Computed values

Task: estimate the r2SCAN with independent particles and PBE0's gap, at 266 nm result for TiGaAcSrO$_{6}$ in F-43m (gap: own, wavelength: 266, thickness: 500).
Answer: refractive index at 266 nm (for photon energies below the direct gap) 2.27 and birefringence at 266 nm (if below the direct band gap) 0.000

Q: What does DFT-r2SCAN give for ordered ZrGe$_{0.75}$Si$_{0.25}$ in Pm?
A: The elastic tensor component C$_{44}$ is 132 GPa, the elastic tensor component C$_{55}$ is 82.8 GPa, the elastic tensor component C$_{66}$ is 57.5 GPa, the elastic tensor component C$_{15}$ is 0.8 GPa, the elastic tensor component C$_{25}$ is 1.6 GPa and the elastic tensor component C$_{35}$ is 2.9 GPa.

Q: What does r2SCAN+rVV10 with HSE06 band edges give for barium-site lanthanum in ThBaBr$_{6}$ in Pmma (in the growth that favours it most) (remark: further charges may be stable; Its formation energy is below zero at every Fermi level, so either the crystal takes up this defect in bulk, or a competing phase that would limit it isn't listed)?
A: The defect formation energy of the +1 charge state for E$_{F}$ at the valence band edge is -3.38 eV and the defect formation energy of the 0 charge state for E$_{F}$ at the valence band edge is -0.15 eV.

Task: estimate the r2SCAN+rVV10 with HSE06 band edges result for Y$_{3}$TaO$_{7}$ (100) on top of GaSb (110).
Answer: valence band offset E$_{v}$(Y$_{3}$TaO$_{7}$) − E$_{v}$(GaSb) -3.45 eV and conduction band offset E$_{c}$(Y$_{3}$TaO$_{7}$) − E$_{c}$(GaSb) 1.00 eV

Q: What does vdW-DF2 give for Sn$_{2}$InAuNi$_{8}$ in P3m1?
A: The density of states N(E) averaged over approximately E$_{F}$ ± 0.4 eV is 1.111 states/eV per atom.

Task: estimate the DFT-r2SCAN result for HgP$_{2}$ in Pna2$_{1}$.
Answer: VBM shift per unit temperature at 300 K excluding lattice expansion 0.18 meV/K, shift of the valence band top due to zero-point vibrations in a fixed cell 30 meV and VBM renormalization at 300 K without thermal expansion 68 meV

Q: What does DFT-r2SCAN give for TiHfC in P3m1?
A: The magnitude of C$_{Q}$(Ti) is 3.63 MHz, the highest Ti NQR frequency is 0.777 MHz, the C-site V$_{zz}$ is 0.27 ×10²¹ V/m² and the EFG asymmetry parameter η at the C site is 0.00.

Task: estimate the r2SCAN+U result for Fe$_{5}$Mn$_{3}$Ca$_{5}$Sr$_{3}$O$_{24}$ in P1.
Answer: minimum Fe–O interatomic distance 1.87 angstrom, minimum Mn–O interatomic distance 1.88 angstrom, minimum Ca–O interatomic distance 2.35 angstrom and minimum Sr–O interatomic distance 2.45 angstrom

Task: estimate the DFT-r2SCAN result for Zr$_{3}$Ca$_{5}$F$_{22}$ in P2$_{1}$2$_{1}$2.
Answer: Ca-projected ⟨ω$_{ph}$⟩ 210 cm^-1, Zr-projected ⟨ω$_{ph}$⟩ 254 cm^-1 and F-projected ⟨ω$_{ph}$⟩ 300 cm^-1

Task: estimate the r2SCAN+U+rVV10 result for Fe$_{3}$NaBr$_{9}$ in Cc.
Answer: computed bandgap energy 1.37 eV

Q: What does DFT-r2SCAN give for GaPd$_{5}$Y$_{6}$ in Cmmm?
A: The width of the hyperbolic region is 0.00 eV and the average interband dielectric loss factor ε″ over the 800–2500 nm band is 26.

Task: estimate the DFT-r2SCAN result for Pd$_{10}$LaCa in Pmmm.
Answer: cell volume per atom 18.2 Å3/atom

Q: What does HISS give for SnGeSeTe in R3m (-1.5% biaxial strain in the (0001) plane)?
A: The computed min. direct gap is 0.834 eV.

Task: estimate the DFT-r2SCAN result for marcasite-type RuAs2 in Pnnm.
Answer: hole mass along the a-axis 0.35 m_e, hole mass along the b-axis 0.41 m_e and c-axis hole effective mass 0.41 m_e

When CaO2H2 (P-3m1) is measured, the quadrupole coupling is 2.56 MHz (for Ca, for ⁴³Ca, by solid-state nuclear magnetic resonance, on a powder).
Task: estimate the r2SCAN+rVV10 result for CaO$_{2}$H$_{2}$ in P-3m1.
Answer: Ca-site V$_{zz}$ 2.30 ×10²¹ V/m², EFG asymmetry parameter η at the Ca site 0.00, magnitude of C$_{Q}$(Ca) 2.27 MHz, highest Ca NQR frequency 0.487 MHz, O-site V$_{zz}$ 12.8 ×10²¹ V/m² and EFG asymmetry parameter η at the O site 0.00

Q: What does DFT-r2SCAN give for benitoite-type BaO9Si3Sn?
A: The energy above hull (E$_{hull}$) is 0.0 meV atom⁻¹, the E$_{coh}$ is 6.10 eV/atom, the density is 4.12 g/cc and the formation energy with SOC is -2.889 eV/atom.

Task: estimate the PBEsol against the same mixture relaxed again result for Al$_{3}$Ru$_{4}$Ta in Im-3m (compare: mixture).
Answer: energy above the competing phase assemblage at the GGA-PBEsol level 20 meV atom⁻¹

Q: What does r2SCAN+rVV10 give for In (101) on a Mo-ended A15-structured Mo$_{3}$Si (110) substrate?
A: The ideal work of separation is 3.25 J m⁻², the effective work of adhesion min(W$_{sep}$, 2γ_metal) is 1.03 J m⁻², the contact angle is 0 deg and the metal–substrate distance is 1.85 angstrom.

Q: What does r2SCAN+U+rVV10 give for VLiRb$_{2}$Br$_{6}$ in C2/m?
A: The average Bader volume per Rb atom is 29.1 Å3, the average Bader volume per Li atom is 3.6 Å3, the average Bader volume per V atom is 10.2 Å3 and the average Bader volume per Br atom is 36.8 Å3.

Q: What does DFT-r2SCAN give for CoSi in Pnma (+1.2% biaxial strain in the (001) plane)?
A: The lowest ω$_{opt}$(Γ) (< 0 if imaginary) is 154.7 cm^-1.

Q: What does DFT-r2SCAN give for Au$_{2}$PtBa$_{4}$ in C2/m?
A: The average Bader volume per Ba atom is 36.6 Å3, the average Bader volume per Pt atom is 43.9 Å3 and the average Bader volume per Au atom is 46.2 Å3.

Q: What does DFT-r2SCAN give for GaRuCrHf in F-43m?
A: The d ln M/d ln V is 0.83 and the bulk modulus is 171 GPa.

Q: What does MS2 give for tetragonal FeTe in P4/nmm?
A: The formation energy is -0.12 eV/atom.

Q: What does r2SCAN+rVV10 give for Na2Tl2P2Se6 in C2/m?
A: The average Bader charge of Na is 0.84 e, the average Bader charge of Tl is 0.55 e, the average Bader charge of P is 0.41 e and the average Bader charge of Se is -0.60 e.

Q: What does DFT-r2SCAN give for ZnPd$_{14}$Ni in Amm2?
A: The local magnetic moment on Ni is 1.21 μ_B.

Q: What does r2SCAN+U give for GaNiF$_{6}$ in R-3?
A: The conduction-band effective mass is 23.00 m_e.

Q: What does r2SCAN+rVV10 give for wurtz-stannite HgAg$_{2}$GeS$_{4}$(120) surface (remark: perhaps lowered by a distortion)?
A: The surface energy σ is 0.33 J m⁻².

Task: estimate the r2SCAN+rVV10 result for NbRbS$_{2}$ in P6$_{3}$/mmc.
Answer: formation energy -1.37 eV/atom

Task: estimate the r2SCAN+rVV10 result for Ca4Te3S in P2/c.
Answer: average Bader volume per Ca atom 14.4 Å3, average Bader volume per Te atom 47.4 Å3 and average Bader volume per S atom 37.1 Å3

Task: estimate the DFT-r2SCAN result for Al$_{3}$Ca$_{4}$Ge in Pmm2.
Answer: Drude plasma frequency 3.07 eV, rms electron group velocity at E$_{F}$ 4.13 ×10⁵ m/s, ρ·λ 24.1 ×10⁻¹⁶ Ω m², plasma frequency along the direction where it is lowest 1.95 eV, maximum Drude plasma frequency 4.15 eV and ρλ along the most favorable axis 15.4 ×10⁻¹⁶ Ω m²

Q: What does DFT-r2SCAN give for ZnRh$_{2}$Nb in Pmmn?
A: The average Bader volume per Nb atom is 12.6 Å3, the average Bader volume per Rh atom is 17.0 Å3 and the average Bader volume per Zn atom is 11.6 Å3.

As measured, NiNdO2 (P4/mmm) has a = 3.921, c = 3.281 Å (diffraction).
Q: What does DFT-PBEsol give for NiNdO$_{2}$ in P4/mmm?
A: The unit cell dimension a is 3.838 angstrom, the c-axis lattice parameter is 3.220 angstrom, the density is 8.225 g/cc and the mean nearest-neighbour distance is 2.065 angstrom.